Simulation summary

formula, symmetry, theory, result, observed
Tl3Cu2CrF9 (thallium copper chromium fluoride), C2/m, r2SCAN+U, ΔE_hull 26 meV atom⁻¹; D(E_F) 0.08 per eV per atom; unrenormalized Sommerfeld coefficient γ_0 3.0 mJ/(mol K²); crystal density 7.31 g/cm^3; ΔE_f with SOC -2.117 eV atom⁻¹, -
ScZrPTe, R3m, r2SCAN meta-GGA, ΔE_hull 68 meV atom⁻¹; cohesive energy (E_coh) 5.27 eV atom⁻¹; D(E_F) 0.18 per eV per atom; unrenormalized Sommerfeld coefficient γ_0 1.68 mJ/(mol K²); crystal density 5.64 g/cm^3; ΔE_f with SOC -1.423 eV atom⁻¹, -
HfTa2Si (hafnium tantalum silicide), Cmcm, r2SCAN meta-GGA, ΔE_hull 55 meV atom⁻¹; cohesive energy (E_coh) 7.24 eV atom⁻¹; D(E_F) 0.54 per eV per atom; unrenormalized Sommerfeld coefficient γ_0 5.12 mJ/(mol K²); crystal density 13.21 g/cm^3; ΔE_f with SOC -0.512 eV atom⁻¹, -
intermetallic La3NiAl4, Pmmn, r2SCAN meta-GGA, ΔE_hull 86 meV atom⁻¹; cohesive energy (E_coh) 4.30 eV atom⁻¹; D(E_F) 0.64 per eV per atom; unrenormalized Sommerfeld coefficient γ_0 12.08 mJ/(mol K²); crystal density 4.95 g/cm^3, -
Ag2SbTe2, Pm, r2SCAN+rVV10, ΔE_hull 132 meV atom⁻¹; cohesive energy (E_coh) 2.79 eV atom⁻¹; D(E_F) 0.25 per eV per atom; unrenormalized Sommerfeld coefficient γ_0 2.90 mJ/(mol K²); crystal density 6.91 g/cm^3; ΔE_f with SOC 0.045 eV atom⁻¹, -
TiVS2, Pmma, r2SCAN meta-GGA, ΔE_hull 81 meV atom⁻¹; cohesive energy (E_coh) 5.22 eV atom⁻¹; D(E_F) 0.36 per eV per atom; unrenormalized Sommerfeld coefficient γ_0 3.40 mJ/(mol K²); crystal density 4.29 g/cm^3, -
Y2Ir4CuP3 (yttrium iridium copper phosphide), P-4m2, r2SCAN meta-GGA, ΔE_hull 58 meV atom⁻¹; cohesive energy (E_coh) 6.07 eV atom⁻¹; D(E_F) 0.30 per eV per atom; unrenormalized Sommerfeld coefficient γ_0 7.1 mJ/(mol K²); crystal density 11.44 g/cm^3; ΔE_f with SOC -0.969 eV atom⁻¹, -
intermetallic Mg4CuAg, I422, r2SCAN meta-GGA, ΔE_hull 28 meV atom⁻¹; cohesive energy (E_coh) 2.37 eV atom⁻¹; D(E_F) 0.31 per eV per atom; unrenormalized Sommerfeld coefficient γ_0 4.44 mJ/(mol K²); crystal density 3.89 g/cm^3, -
pyrite CuTe2, -, r2SCAN meta-GGA, ΔE_hull 56 meV atom⁻¹; cohesive energy (E_coh) 2.82 eV atom⁻¹; D(E_F) 0.60 per eV per atom; unrenormalized Sommerfeld coefficient γ_0 4.26 mJ/(mol K²); crystal density 7.24 g/cm^3; ΔE_f with SOC -0.003 eV atom⁻¹, -
Zr6PdSb2 (zirconium palladium antimonide), P-62m, r2SCAN meta-GGA, ΔE_hull 0.0 meV atom⁻¹; cohesive energy (E_coh) 5.50 eV atom⁻¹; D(E_F) 0.67 per eV per atom; unrenormalized Sommerfeld coefficient γ_0 14.31 mJ/(mol K²); crystal density 7.53 g/cm^3; ΔE_f with SOC -0.683 eV atom⁻¹, -
intermetallic Fe5Zn3, Pmm2, r2SCAN meta-GGA, ΔE_hull 46 meV atom⁻¹; cohesive energy (E_coh) 3.44 eV atom⁻¹; D(E_F) 0.43 per eV per atom; unrenormalized Sommerfeld coefficient γ_0 8.16 mJ/(mol K²); crystal density 7.88 g/cm^3, -
intermetallic Zr3RhCu2Al3, P-62m, r2SCAN meta-GGA, ΔE_hull 0.0 meV atom⁻¹; cohesive energy (E_coh) 5.20 eV atom⁻¹; D(E_F) 0.71 per eV per atom; unrenormalized Sommerfeld coefficient γ_0 15.03 mJ/(mol K²); crystal density 6.43 g/cm^3, -
Li2Si (lithium silicide), R-3m, r2SCAN meta-GGA, ΔE_hull 37 meV atom⁻¹; cohesive energy (E_coh) 2.84 eV atom⁻¹; D(E_F) 0.17 per eV per atom; unrenormalized Sommerfeld coefficient γ_0 1.20 mJ/(mol K²); crystal density 1.38 g/cm^3, Li2Si (C2/m): density = 1.364 g/cm³
intermetallic MgCr2Ir3, P4/mmm, r2SCAN meta-GGA, ΔE_hull 33 meV atom⁻¹; cohesive energy (E_coh) 5.28 eV atom⁻¹; D(E_F) 0.68 per eV per atom; unrenormalized Sommerfeld coefficient γ_0 9.60 mJ/(mol K²); crystal density 13.86 g/cm^3; ΔE_f with SOC -0.265 eV atom⁻¹, -
CeFeGe3 (cerium iron germanide), I4mm, r2SCAN meta-GGA, ΔE_hull 18 meV atom⁻¹; cohesive energy (E_coh) 4.48 eV atom⁻¹; D(E_F) 0.50 per eV per atom; unrenormalized Sommerfeld coefficient γ_0 5.85 mJ/(mol K²); crystal density 7.40 g/cm^3, Sommerfeld coefficient = 150 mJ/(mol K²)
ErNiB4 (erbium nickel boride), Pbam, r2SCAN meta-GGA, ΔE_hull 36 meV atom⁻¹; D(E_F) 0.28 per eV per atom; unrenormalized Sommerfeld coefficient γ_0 4.02 mJ/(mol K²); crystal density 7.93 g/cm^3, -